DFT results

* yttrium oxide [Ia-3], interstitial carbon (C_i) diffusion, bixbyite, -2 charge state: HSE migration energy barrier along the [0 1 0] direction 1.78 eV
* Hf6PtSn2 [P-62m]: r²SCAN enthalpy of formation -0.56 eV atom⁻¹
* ordered Mn3In0.5Ga0.5C [Fm-3m]: PET-OMat-S (machine-learned potential) (remark: without LO-TO splitting) maximum zone-center phonon frequency (no LO-TO splitting) 650 1/cm
* Ba2Ca2BiAsO [I4mm]: r²SCAN+rVV10 As 4s PDOS per atom integrated over occupied states 1.8, barycentre of the filled part of the As 4s band referenced to the valence band edge Ev -9.36 eV, As 4p PDOS per atom integrated over occupied states 4.9, barycentre of the filled part of the As 4p band referenced to the valence band edge Ev -1.34 eV, O 2p PDOS per atom integrated over occupied states 5.4, barycentre of the filled part of the O 2p band referenced to the valence band edge Ev -3.37 eV
* USnTe4 [Cmc21]: r²SCAN+rVV10 net magnetization 0.12 T
* Ag2ZnBr2I2 [P1]: LDA computed direct gap Eg,dir 1.681 eV
* C5H9I4Hg2NO2 [P1]: r²SCAN+rVV10 (remark: doubtful) hole eff. mass (directional harmonic avg.) 1.943 m₀
* Mn2NbGa [P4/mmm]: r²SCAN size of the Nb NMR quadrupolar coupling CQ 33.3 MHz, position of the highest-frequency peak in the niobium NQR spectrum 5.55 MHz, Vzz at the Ga nucleus -7.66 ×10²¹ V/m², EFG asymmetry parameter η at the Ga site 0.00, size of the Ga NMR quadrupolar coupling CQ 31.7 MHz, position of the highest-frequency peak in the gallium NQR spectrum 15.8 MHz
* Ti2Co5NiAl4 [I4/mmm], +1% axial strain in the [001] direction: OFR2 electronic density of states near the Fermi level (within about 0.4 eV) 0.701 states/eV per atom
* Ba3Pd3Zn2 [Cmcm]: r²SCAN Fermi-level DOS projected onto Ba 5d orbitals (per eV per Ba atom) 0.56, Fermi-level DOS projected onto Pd 4d orbitals (per eV per Pd atom) 0.099, Fermi-level DOS projected onto Zn 3d orbitals (per eV per Zn atom) 0.005
* C9H7NO4 [P21]: r²SCAN+rVV10 volume 9.3 A^3/atom [observed: volume = 9.94 Å³/atom (130 K, diffraction)]
* Bi2MgAlO6 [P21/c]: r²SCAN volume 11.4 A^3/atom
* La4N2Te2Se [C2/m], holes: HSE06 + spin-orbit coupling Seebeck coefficient S at T = 900 K and doping concentration 1e+18 cm⁻³ 644 μV K⁻¹, Seebeck coefficient S at T = 900 K and doping concentration 1e+19 cm⁻³ 460 μV K⁻¹, Seebeck coefficient S at T = 900 K and doping concentration 1e+20 cm⁻³ 270 μV K⁻¹, Seebeck coefficient S at T = 900 K and doping concentration 1e+21 cm⁻³ 110 μV K⁻¹
* cubic GeTe(110) on ZnGa2O4(110), coincidence cell 2: r²SCAN+rVV10 interfacial work of separation 1.02 J/m2, closest atomic contact across the interface 1.84 Å
* Sc5Ag4Au [P4/mmm]: r²SCAN Drude plasma frequency 5.07 eV, Fermi-surface rms average of vF 5.43 ×10⁵ m/s, ρλ 10.7 ×10⁻¹⁶ Ω m², minimum plasma frequency 4.68 eV, plasma frequency along the direction where it is highest 5.26 eV, product of resistivity and electron mean free path along the most favourable axis 9.86 ×10⁻¹⁶ Ω m²
* Dy3Fe6Ge5 [Immm]: r²SCAN+DMFT at 600 K with a fixed double counting (remark: 4f levels left out) DMFT magnetic-ion character of the band-edge states (lesser of the two edge values, 0 if there is no gap or a broad band defines it) 0.00 %
* Ag2MnSiSe4 [Pmn21], 300 K: r²SCAN+rVV10 phononic part of the thermal conductivity 0.49 W m⁻¹ K⁻¹, κL (isotopically pure) 0.49 W m⁻¹ K⁻¹, lattice contribution to the thermal conductivity with 100 nm grains 0.42 W m⁻¹ K⁻¹, lattice thermal diffusivity (D_lat) 0.31 mm²/s, volumetric specific heat at constant volume 1.59 MJ/(m³ K), specific-heat-weighted anharmonic phonon linewidth in percent of frequency 6.7
* Li5Rh3O8 [P-1]: HSE computed minimum vertical gap between the valence and conduction bands 0.56 eV
* La2NiInO6 [P21/c]: r²SCAN+U elastic stiffness constant C46 8.0 GPa
* Rh2HfGa [P4/mmm]: r²SCAN volume 15.3 A^3/atom
* MgMn2Fe2(PO4)4 [P1]: r²SCAN+U ΔE_hull 43 meV/atom, crystallographic density Dx 3.55 g/cm³
* Sr5O4 [I4/m], (001) face, 10.4 Å thick film: LDA surface electron affinity χ 2.17 eV
* SrNa2SiTe4 [I222], in the SrAg2SiTe4 lattice: GGA-PBEsol (remark: without LO-TO splitting) maximum zone-center phonon frequency (no LO-TO splitting) 373 1/cm
* BiAuO2 [P63/mmc]: r²SCAN ΔE_hull 140 meV/atom, E_coh 3.57 eV atom⁻¹, crystallographic density Dx 9.87 g/cm³, formation energy per atom including spin-orbit coupling -0.593 eV atom⁻¹
* La3BO3N2 [Pnma], Si on B's site, in the growth that favours it most: r²SCAN with HSE06 band edges formation energy for EF in the middle of the band gap 0.91 eV
* La4Ir6O19 [I23], wavelength: 633, thickness: 10: PBEsol, for the best-conducting or the mean polarisation (remark: above a zero of ε1 at 1.33 eV that is too damped to count) lowest plasmon energy (best-conducting or mean polarization) 21.08 eV
* Cu2CdGeTe3Se [Cm], electrons: HSE06 + spin-orbit coupling Seebeck coefficient S at T = 600 K and doping concentration 1e+18 cm⁻³ -418 μV K⁻¹, Seebeck coefficient S at T = 600 K and doping concentration 1e+19 cm⁻³ -237 μV K⁻¹, Seebeck coefficient S at T = 600 K and doping concentration 1e+20 cm⁻³ -100 μV K⁻¹
* AuSbTe [C2/c]: r²SCAN+rVV10 volume 27.4 A^3/atom
* VO [P-62m]: TASK (remark: doubtful: the run may have ended in a false, metastable or unconverged electronic or spin state) electronic density of states near the Fermi level (within about 0.2 eV) 0.720 states/eV per atom, electron spin polarization in an energy window around EF 86.24 %, max. atomic spin moment ms 1.500 Bohr magnetons
* LaCu3Ga2 [Cmmm]: r²SCAN elastic stiffness constant C11 163 GPa, elastic stiffness constant C12 73.8 GPa, elastic stiffness constant C13 53.7 GPa, elastic stiffness constant C22 157 GPa, elastic stiffness constant C23 79.3 GPa, elastic stiffness constant C33 192 GPa
* RbLiZnO2 [P3m1]: B1WC computed direct gap Eg,dir 3.106 eV
* Ca6Mg7 [R-3m]: r²SCAN enthalpy of formation -0.08 eV atom⁻¹